DFT results

We ran r2SCAN meta-GGA on K2RuOs3O12 [C2] and found that its Ru 4d PDOS at EF (states/eV/Ru atom) is 0.51, its Os 5d PDOS at EF (states/eV/Os atom) is 0.62 and its O 2p PDOS at EF (states/eV/O atom) is 0.18.

We ran r2SCAN meta-GGA on orthorhombic MgHf5Ir6 [Immm] and found that its average net Bader charge per Mg atom is 1.61 e, its average net Bader charge per Hf atom is 1.78 e and its average net Bader charge per Ir atom is -1.75 e.

We ran r2SCAN meta-GGA on Rb3Tl2O4 [C2/c] and found that its Tl 6s PDOS at EF (states/eV/Tl atom) is 0.23, its Tl 6p PDOS at EF (states/eV/Tl atom) is 0.044 and its O 2p PDOS at EF (states/eV/O atom) is 0.21.

We ran r²SCAN with HSE06 band edges on interstitial Hf (Hf_i) in cubic trihafnium tetranitride (remark: further charges may be stable) and found that its number of singly occupied orbitals in the +4 charge state is 0.00, its number of singly occupied orbitals in the +2 charge state is 0.00, its number of singly occupied orbitals in the +1 charge state is 1 and its number of singly occupied orbitals in the -1 charge state is 1.

We ran r2SCAN meta-GGA on MoAsP [Pca21] (2 + 2 superlattice) and found that its N(E) within ~0.4 eV of EF is 0.223 states/eV per atom.

When Sr2LaFe3O9 [P-3m1] (+1% biaxial strain in the (0001) plane) is calculated with PBEsol+DMFT, the maximum long-time d-shell magnetic moment in the paramagnetic phase is 3.993 Bohr magnetons and the maximum equal-time d-shell moment is 4.120 Bohr magnetons.

We ran r2SCAN meta-GGA on tetragonal Ba2NiCuN [P4/mmm] and found that its Ba 5d PDOS at EF (states/eV/Ba atom) is 0.45, its Ni 3d PDOS at EF (states/eV/Ni atom) is 0.54, its Cu 3d PDOS at EF (states/eV/Cu atom) is 0.025 and its N 2p PDOS at EF (states/eV/N atom) is 0.27.

When orthorhombic ordered Mg0.6Zn0.4O [Immm] is calculated with r2SCAN meta-GGA, the maximum distance from Zn to its first-shell neighbors is 2.151 Å.

We ran r2SCAN meta-GGA on tetragonal La2ScCu3Ge4 [P-4m2] and found that its mean imaginary dielectric constant ε₂ due to interband transitions at wavelengths of 800 to 2500 nm is 25.

We ran HSE06 hybrid DFT on monoclinic Sn2Nb2O7 [C2/m] and found that its theoretical Eg is 2.5 eV. In the lab, Sn2Nb2O7 (Fd-3m) shows a band gap of 2.3 eV (powder, diffuse reflectance absorption edge).

When the (10-2) surface of SrCaMgTeO6 [Pc] is calculated with r2SCAN meta-GGA, the surface formation energy is 1.4 J m-2.

We ran r²SCAN+rVV10 on orthorhombic CuGaP [Pmm2] (spin polarisation off) and found that its heat of formation is -0.3 eV atom⁻¹.